DFT results

With GGA-PBEsol, we obtain for YScGa2N4 in P4mm a lowest optical phonon at the zone centre (negative if imaginary) of -221.2 cm⁻¹.
With GGA-PBEsol, we obtain for cubic rhenium(VI) oxide a lowest optical phonon at the zone centre (negative if imaginary) of 362.1 cm⁻¹.
With SevenNet-l3i5+D3(BJ) (machine-learned potential), we obtain for ScYTa2O8 in No. 5 a lowest optical phonon at the zone centre (negative if imaginary) of 106.9 cm⁻¹.
With GGA-PBEsol, we obtain for TaNbC in P3m1 a lowest optical phonon at the zone centre (negative if imaginary) of 149.9 cm⁻¹, a resistivity from phonons at 300 K (in the basal plane) of 22.55 μΩ cm, a resistivity from phonons at 300 K (along c) of 18.68 μΩ cm, an electron-phonon coupling constant λ of 0.175 and an electrons' mean free path at 300 K of 14.81 nm.
Calculations on TiNbC2 in No. 141 with GGA-PBEsol yield a lowest optical phonon at the zone centre (negative if imaginary) of 239.1 cm⁻¹, a resistivity from phonons at 300 K (in the basal plane) of 14.32 μΩ cm, a resistivity from phonons at 300 K (along c) of 25.69 μΩ cm, an electron-phonon coupling constant λ of 0.459 and an electrons' mean free path at 300 K of 7.166 nm.
Calculations on TaTiCo6 in No. 187 with EAM (force field) yield a lowest optical phonon at the zone centre (negative if imaginary) of 97.67 cm⁻¹.
With SCC-DFTB (tight binding), we obtain for hexagonal close-packed metallic silver (uniaxial [1-100] strain of +1%) a lowest optical phonon at the zone centre (negative if imaginary) of 39.01 cm⁻¹.
With SevenNet-0+D3(BJ) (machine-learned potential), we obtain for Lu2GaAlO6 in Cm a lowest optical phonon at the zone centre (negative if imaginary) of 30.04 cm⁻¹.
Calculations on HfNb2C in P63/mmc with PET-OMat-S (machine-learned potential) yield a lowest optical phonon at the zone centre (negative if imaginary) of 28.81 cm⁻¹.
With GGA-PBEsol, we obtain for hcp scandium in No. 194 a lowest optical phonon at the zone centre (negative if imaginary) of 136.7 cm⁻¹, a resistivity from phonons at 300 K (in the basal plane) of 62.67 μΩ cm, a resistivity from phonons at 300 K (along c) of 24.75 μΩ cm, an electron-phonon coupling constant λ of 0.504 and an electrons' mean free path at 300 K of 2.272 nm. Experimentally, it has a resistivity of 70.9 μΩ cm (in the basal plane, 295 K, handbook value) and a resistivity of 26.88 μΩ cm (hcp, α, along c, 300 K).
With GGA-PBE, we obtain for TaMoN2 in P-6m2 a lowest optical phonon at the zone centre (negative if imaginary) of 149.9 cm⁻¹.
With PET-OMat-S (machine-learned potential), we obtain for a sheet of InTe (-1% biaxial strain in its plane) a lowest optical phonon at the zone centre (negative if imaginary) of 30.38 cm⁻¹.
With LDA, we obtain for Nowotny–Juza lithium zinc nitride a lowest optical phonon at the zone centre (negative if imaginary) of 355.4 cm⁻¹.
Calculations on delta′-niobium(III) nitride in No. 194 (biaxially strained by +2% in the (0001) plane) with r²SCAN yield a lowest optical phonon at the zone centre (negative if imaginary) of 153.1 cm⁻¹, a resistivity from phonons at 300 K (in the basal plane) of 20.70 μΩ cm, a resistivity from phonons at 300 K (along c) of 16.12 μΩ cm, an electron-phonon coupling constant λ of 0.213 and an electrons' mean free path at 300 K of 13.35 nm. Measurements on unstrained NbN (phase not stated) find a resistivity of 78 μΩ cm and an electron–phonon coupling constant of 0.95 (femtosecond pump-probe reflectivity).
With MACE-MPA-0 (machine-learned potential), we obtain for Ru2CuAl in No. 25 a lowest optical phonon at the zone centre (negative if imaginary) of 84.76 cm⁻¹.
Calculations on NbWGe4 in No. 123 with MACE-MPA-0 (machine-learned potential) yield a lowest optical phonon at the zone centre (negative if imaginary) of 100.5 cm⁻¹.
Calculations on 2H-LiNbS2 in No. 194 (uniaxial [0001] strain of -0.5%) with GGA-PBEsol yield a lowest optical phonon at the zone centre (negative if imaginary) of 62.91 cm⁻¹, a mean lattice thermal conductivity at 300 K of 15.97 W/(m K), a lattice thermal conductivity across the c axis at 300 K of 21.86 W/(m K), a lattice thermal conductivity along the c axis at 300 K of 4.191 W/(m K) and a mean lattice thermal conductivity at 300 K with a single isotope of each element of 16.24 W/(m K).
With GGA-PBEsol, we obtain for boron subphosphide in No. 166 (biaxially strained by +2.4% in the (0001) plane) a lowest optical phonon at the zone centre (negative if imaginary) of 320.6 cm⁻¹, a mean lattice thermal conductivity at 300 K of 155.8 W/(m K), a lattice thermal conductivity across the c axis at 300 K of 159.3 W/(m K), a lattice thermal conductivity along the c axis at 300 K of 148.8 W/(m K) and a mean lattice thermal conductivity at 300 K with a single isotope of each element of 172.2 W/(m K). Experimentally, unstrained B6P (R-3m) has a thermal conductivity of 38 W/(m K) (polycrystal, 298 K, impure oligocrystalline sample). Experimentally, unstrained B6P (rhombohedral, R-3m) has a thermal conductivity of 0.38 W/(cm K), or 38 W/(m K).
Calculations on In2GaAlO6 in No. 187 (biaxially strained by +1% in the (0001) plane) with GGA-PBE yield a lowest optical phonon at the zone centre (negative if imaginary) of 85.46 cm⁻¹ and a mean electronic relative permittivity of 4.333.
Calculations on calcite CaCO3 in R-3c with GGA-PBEsol yield a lowest optical phonon at the zone centre (negative if imaginary) of 98.33 cm⁻¹, a mean lattice thermal conductivity at 300 K of 3.046 W/(m K), a lattice thermal conductivity across the c axis at 300 K of 3.042 W/(m K), a lattice thermal conductivity along the c axis at 300 K of 3.056 W/(m K) and a mean lattice thermal conductivity at 300 K with a single isotope of each element of 3.054 W/(m K). Measurements on CaCO3 (R-3c) find a thermal conductivity of 3.6 W/(m K) (calcite), a thermal conductivity of 4.5 W/(m K) (calcite, in the basal plane, 300 K) and a thermal conductivity of 0.055 W/(cm K) (single crystal, along c, at 273 or 293 K).
Calculations on Ca3Ag3PAs2 in No. 174 with MACE-MPA-0 (machine-learned potential) yield a lowest optical phonon at the zone centre (negative if imaginary) of 70.23 cm⁻¹.
Calculations on LiPt in No. 187 with GGA-PBE yield a lowest optical phonon at the zone centre (negative if imaginary) of 198.2 cm⁻¹.
Calculations on Cd4Hg4S7Se in No. 6 with SevenNet-0 (machine-learned potential) yield a lowest optical phonon at the zone centre (negative if imaginary) of 17.32 cm⁻¹.
Calculations on LiGa in Fd-3m (-3% biaxial strain in the (001) plane, other dimensions held) with MACE-MPA-0 (machine-learned potential) yield a lowest optical phonon at the zone centre (negative if imaginary) of 163.9 cm⁻¹.
With r²SCAN, we obtain for BaGaGeH in P3m1 a lowest optical phonon at the zone centre (negative if imaginary) of 101.3 cm⁻¹.
With GGA-PBEsol, we obtain for YGa2 in No. 191 (remark: doubtful) a lowest optical phonon at the zone centre (negative if imaginary) of 44.21 cm⁻¹.
Calculations on Ti2Cd in No. 139 (biaxially strained by -0.8% in the (001) plane) with r²SCAN yield a lowest optical phonon at the zone centre (negative if imaginary) of 104.0 cm⁻¹.
With GFN1-xTB (tight binding), we obtain for fluorite-type cobalt disilicide in No. 225 (at 5 GPa) a lowest optical phonon at the zone centre (negative if imaginary) of 336.2 cm⁻¹.
With GGA-PBEsol, we obtain for D022 TiAl3 in I4/mmm a lowest optical phonon at the zone centre (negative if imaginary) of 202.6 cm⁻¹, a resistivity from phonons at 300 K (in the basal plane) of 9.654 μΩ cm, a resistivity from phonons at 300 K (along c) of 10.46 μΩ cm, an electron-phonon coupling constant λ of 0.161 and an electrons' mean free path at 300 K of 15.43 nm. In the lab, TiAl3 (I4/mmm) shows a resistivity of 20 μΩ cm (film, approximate value).
With PET-MAD-S 1.6 (machine-learned potential), we obtain for ordered Nb0.4Ta0.6C in No. 12 a lowest optical phonon at the zone centre (negative if imaginary) of 16.15 cm⁻¹.
With r²SCAN, we obtain for Pt2CuAl in No. 119 a lowest optical phonon at the zone centre (negative if imaginary) of 113.0 cm⁻¹.
With GGA-PBEsol, we obtain for Mg3Sb2 in P-3m1 (at 1 GPa) a lowest optical phonon at the zone centre (negative if imaginary) of 77.52 cm⁻¹, a mean lattice thermal conductivity at 300 K of 2.059 W/(m K), a lattice thermal conductivity across the c axis at 300 K of 1.969 W/(m K), a lattice thermal conductivity along the c axis at 300 K of 2.238 W/(m K) and a mean lattice thermal conductivity at 300 K with a single isotope of each element of 2.069 W/(m K). As measured, Mg3Sb2 (P-3m1) has a thermal conductivity of 1.4 W/(m K) (300 K, lattice part, undoped p-type, approximate). As measured, Mg3Sb2 (P-3m1) at ambient pressure has a thermal conductivity of 1.4 W/(m K) (300 K) and a thermal conductivity of 1.55 W/(m K) (single crystal, in the basal plane, steady state below 300 K).